DFT-r2SCAN run on SrCaMg2 in P4/mmm finished: bulk modulus K = 23 GPa
DFT-r2SCAN run on Fe6RhIr in P4/mmm finished: bulk modulus K = 212 GPa
r²SCAN+rVV10 run on calcium rhodium boride Ca2RhB in R3m finished: bulk modulus K = 52 GPa
DFT-r2SCAN run on BeGa2GeN4 in P-42m finished: bulk modulus K = 202 GPa
r²SCAN+rVV10 run on Sr-Ir-Zn compound Sr2Ir2Zn in P-3m1 finished: bulk modulus K = 49 GPa
r²SCAN+U run on magnesium cobalt iron oxide MgCoFe4O8 in R3m finished: bulk modulus K = 182 GPa
PET-MAD-S 1.6 (machine-learned potential) run on CdAsP in C2 (remark: doubtful: it relaxed to a cell whose proportions differ from the given one's by over 8%) finished: bulk modulus K = 35 GPa
DFT-r2SCAN run on magnesium monosulfide in R3m finished: bulk modulus K = 60 GPa [experiment: MgS (Fm-3m): bulk modulus = 78.9 GPa (powder, high-pressure equation of state)]
DFT-r2SCAN run on gold phosphide Au3P11 in Cm finished: bulk modulus K = 69 GPa
DFT-r2SCAN run on Fe-Co-Pt compound FeCo3Pt2 in Cmmm finished: bulk modulus K = 205 GPa
DFT-r2SCAN run on La5RuGa2 in Pbam finished: bulk modulus K = 47 GPa
DFT-r2SCAN run on HfPdCu4 in F-43m finished: bulk modulus K = 175 GPa